Calculated properties

| crystal | space group | system | method | remark | result | experimental value |
|---|---|---|---|---|---|---|
| RbKCuP | P21/m | - | HSE06 | - | calculated smallest direct gap 1.952 eV | - |
| CdHg2Zn2Se5 | I-4m2 | -1% biaxial strain in the (001) plane | HSE06 | - | calculated smallest direct gap 0.941 eV | - |
| SrMgSbH | P3m1 | - | TASK | - | calculated smallest direct gap 3.421 eV | - |
| LaGaSe2 | Pmn21 | - | HSE06 | - | calculated smallest direct gap 2.227 eV | - |
| β-Li3Sb | - | +1% biaxial strain in the (001) plane | PBE0 | - | calculated smallest direct gap 3.560 eV | Li3Sb (Fm-3m): smallest direct gap = 3.1 eV (film, optical) |
| PbH3BrClF | Pnma | - | r2SCAN+D3(BJ) | - | calculated smallest direct gap 2.971 eV | - |
| CaMgSi | F-43m | - | PBEsol+D3(BJ)+SOC | - | calculated smallest direct gap 1.109 eV | CaMgSi (Pnma): band gap = 0.26 eV (photoemission) |
| Al5C3N | P63mc | - | r2SCAN+D3(BJ)-ATM | - | calculated smallest direct gap 1.933 eV | - |
| Ba3ZrTi2O9 | Amm2 | at 3 GPa | DD-RSH-CAM | - | calculated smallest direct gap 4.650 eV | - |
| Li4CdN2 | C2/m | +2.4% biaxial strain in the (0001) plane, other dimensions held | MN15-L | - | calculated smallest direct gap 1.771 eV | - |
| Sr2NF | Fd-3m | - | WC | - | calculated smallest direct gap 1.409 eV | - |
| AgNa2VSe4 | I-42m | - | HSE06 | - | calculated smallest direct gap 1.427 eV; hole mass (harmonic mean over directions) 0.723 m_e | - |
| PoSbBr | P3m1 | - | CAM-B3LYP | - | calculated smallest direct gap 2.708 eV | - |
| ScTlGeCl6 | P312 | - | HSEsol | - | calculated smallest direct gap 4.392 eV | - |
| Zr2PbGeS6Se2 | Cm | at 3 GPa | rVV10 | - | calculated smallest direct gap 0.736 eV | - |
| Si2GeSn | P3m1 | at 1.5 GPa | HSE06 | doubtful | calculated smallest direct gap 0.341 eV | - |